Calculated properties

Compound & Symmetry & expt. & Method & Result \\
\hline
Ti3GeC2 & P63/mmc & shear modulus = 142 GPa (300 K, ultrasonic pulse echo), Young's modulus = 347 GPa (polycrystal, 298 K, resonant ultrasound spectroscopy), Poisson's ratio = 0.19 (300 K, ultrasonic pulse echo) & BLYP & shear modulus of a randomly oriented polycrystal 112 GPa; polycrystalline Young's modulus E 271 GPa; Poisson's ratio (polycrystalline average) 0.213; elastic stiffness coefficient c11 321 GPa; elastic stiffness coefficient c12 86.3 GPa; elastic stiffness coefficient c13 77.9 GPa \\
chalcopyrite copper gallium telluride & I-42d, No. 122 & Young's modulus = 60.4 GPa (chalcopyrite, ultrasound) & r2SCAN+D3 & shear modulus of a randomly oriented polycrystal 28.6 GPa; polycrystalline Young's modulus E 73.7 GPa; Poisson's ratio (polycrystalline average) 0.287; elastic stiffness coefficient c11 82.1 GPa; elastic stiffness coefficient c12 45.3 GPa; elastic stiffness coefficient c13 45.4 GPa \\
CaIrO3 & Cmcm & - & PBE+D3 & shear modulus of a randomly oriented polycrystal 75.8 GPa; polycrystalline Young's modulus E 198 GPa; Poisson's ratio (polycrystalline average) 0.305; elastic stiffness coefficient c11 382 GPa; elastic stiffness coefficient c12 99.0 GPa; elastic stiffness coefficient c13 76.4 GPa \\
lead fluorobromide & P4/nmm, No. 129 & - & r²SCAN & shear modulus of a randomly oriented polycrystal 17.4 GPa; polycrystalline Young's modulus E 45.3 GPa; elastic stiffness coefficient c11 77.8 GPa; elastic stiffness coefficient c12 39.0 GPa; elastic stiffness coefficient c13 32.6 GPa; elastic stiffness coefficient c33 33.7 GPa \\
orthorhombic LaGaO3 & Pnma & - & PBE+D3 & shear modulus of a randomly oriented polycrystal 79.7 GPa; polycrystalline Young's modulus E 206 GPa; Poisson's ratio (polycrystalline average) 0.290; elastic stiffness coefficient c11 243 GPa; elastic stiffness coefficient c12 102 GPa; elastic stiffness coefficient c13 108 GPa \\
gadolinium orthoferrite & Pnma, No. 62 & - & HSE & shear modulus of a randomly oriented polycrystal 89.5 GPa; polycrystalline Young's modulus E 233 GPa; Poisson's ratio (polycrystalline average) 0.298; elastic stiffness coefficient c11 300 GPa; elastic stiffness coefficient c12 143 GPa; elastic stiffness coefficient c13 143 GPa \\
BaV2O6·H2O & P212121, No. 19 & - & r2SCAN+D4 & shear modulus of a randomly oriented polycrystal 18.1 GPa; polycrystalline Young's modulus E 46.2 GPa; Poisson's ratio (polycrystalline average) 0.278; elastic stiffness coefficient c11 62.3 GPa; elastic stiffness coefficient c12 31.6 GPa; elastic stiffness coefficient c13 25.1 GPa \\
garnet-type Co3Al2Si3O12 & - & - & HSE & shear modulus of a randomly oriented polycrystal 90.2 GPa; polycrystalline Young's modulus E 232 GPa; Poisson's ratio (polycrystalline average) 0.286; elastic stiffness coefficient c11 306 GPa; elastic stiffness coefficient c12 118 GPa; elastic stiffness coefficient c13 118 GPa \\
hP12-WB2 & P63/mmc & - & PBE0 & shear modulus of a randomly oriented polycrystal 263 GPa; polycrystalline Young's modulus E 630 GPa; Poisson's ratio (polycrystalline average) 0.200; elastic stiffness coefficient c11 665 GPa; elastic stiffness coefficient c12 144 GPa; elastic stiffness coefficient c13 189 GPa \\